DFT results

Crystal; Symmetry; Case; Functional; Remark; Result; experimental value
CuHg2InS4; Pmn21, orthorhombic; -; MACE-MPA-0+D3(BJ) (machine-learned potential); -; "shear modulus (VRH average) 15.67 GPa; aggregate Young's modulus Y (VRH) 43.31 GPa; Poisson's ratio (Hill) 0.382; polycrystalline longitudinal sound velocity 3.620 km/s; polycrystalline transverse sound velocity 1.581 km/s; Debye characteristic temperature from elastic data 185.7 K"; -
Ta2W5; R-3m, rhombohedral; -; EAM (force field); -; lowest ω_opt(Γ) (< 0 if imaginary) 116.9 1/cm; -
SeO2; Pmc21, orthorhombic; (100) biaxial strain, ε = -1.5%; HSE06+BSE; -; "E_b (lowest direct exciton) 1.149 eV; excitation energy of the lowest-lying bright excitonic state 4.330 eV; onset energy of strong light absorption (abs. coeff. 10/μm) 4.157 eV; reflectance (589 nm) 13.33 %; real part of the complex refractive index at 589 nm 2.150"; unstrained SeO2 (P42/mbc): refractive index = 1.76 (at 589 nm)
SnSi11; P-4m2, tetragonal; -; r2SCAN; -; "theoretical density 2.796 g cm⁻³; mean nearest-neighbor separation 2.381 Å; unit-cell edge length a 3.906 Å; lattice parameter c 16.64 Å; mean Sn-site bond distance (CN = 4) 2.537 Å"; -
Hf3SnN2; P63/mmc, hexagonal; -; r2SCAN; -; "plasma frequency 3.80 eV; √⟨v_F²⟩ 5.79 ×10⁵ m/s; resistivity–mean free path product (ρλ) 20.5 ×10⁻¹⁶ Ω m²; minimum plasma frequency 3.37 eV; largest principal plasma frequency 3.99 eV; ρ_0λ along the best axis 19.1 ×10⁻¹⁶ Ω m²"; -
Ni3Sn4; C2/m, monoclinic; -; revPBE+D3; D3 may have made this false; cell volume per atom 17 Å3/atom; volume = 17.86 Å³/atom (diffraction)
SmZn2; Imma, orthorhombic; -; r2SCAN; -; "λ_e-ph 0.70; partial λ of the lowest three phonon branches relative to λ_tot 34 %; SC transition temperature with 4f magnetism ignored 2.9 K; superconducting critical temperature T_c in anisotropic theory with 4f magnetism ignored 3.1 K; McMillan superconducting critical temperature in the absence of 4f moments 3.2 K; T_c (Allen-Dynes, no 4f moments) 3.3 K"; -
KAgPuSeS2; P21/m, monoclinic; -; HSE06; -; computed minimum direct energy gap 0.49 eV; -
C15H11N3O6; P-1; -; r2SCAN+rVV10 shifted to the HSE06 gap; -; "long-wavelength index of refraction 1.78; ion-clamped dielectric constant 3.17; real part of the complex refractive index at 589 nm 1.83; long-wavelength refractive-index anisotropy 0.353; birefringence at 589 nm 0.398; Abbe value 20"; -
quadruple perovskite SrCu3Sn4O12; -; strontium 3d core state, reference: strontium, in space group 225; r2SCAN; -; "core-electron binding energy (CEBE) measured from the VB top 131.58 eV; shift in binding energy -2.62 eV; initial-state contribution to the core-level shift -4.11 eV; final-state relaxation component of ΔBE 1.49 eV"; -
sulvanite (Cu3VS4); -; -; r2SCAN; -; "theoretical density 3.95 g cm⁻³; energy relative to the most stable decomposition products -122 meV per atom; cohesion energy 4.24 eV atom⁻¹"; density = 4 g/cm³ (sulvanite)
Fe6PdPt3Ni4; P1; -; PBEsol; -; cell volume per atom 12 Å3/atom; -
4H-SiC; P63mc; S on C's site next to interstitial F; r2SCAN; -; "complex binding energy for S_{C} (q = +2) + F_{i} (q = +1) → (S_{C}–F_{i}) (q = +3) (> 0 is attractive) -0.52 eV; complex binding energy for S_{C} (q = +2) + F_{i} (q = -1) → (S_{C}–F_{i}) (q = +1) (> 0 is attractive) 1.22 eV; complex binding energy for S_{C} (q = +1) + F_{i} (q = -1) → (S_{C}–F_{i}) (q = 0) (> 0 is attractive) 0.91 eV; complex binding energy for S_{C} (q = 0) + F_{i} (q = -1) → (S_{C}–F_{i}) (q = -1) (> 0 is attractive) 0.57 eV"; -
rutile SnO2; -; +3.6% strain along the [001] axis, no transverse cell relaxation; LDA; -; "E(ε) − E(0) 18.25 meV per atom; σ (uniaxial, tension positive) 13.69 GPa"; -
Ba2MnGe2O7; P-421m, tetragonal; -; HSE06; -; computed minimum direct energy gap 3.61 eV; -
Ti3V2Cr3; Immm; -; MACE-MPA-0 (machine-learned potential); -; bulk modulus K 136 GPa; -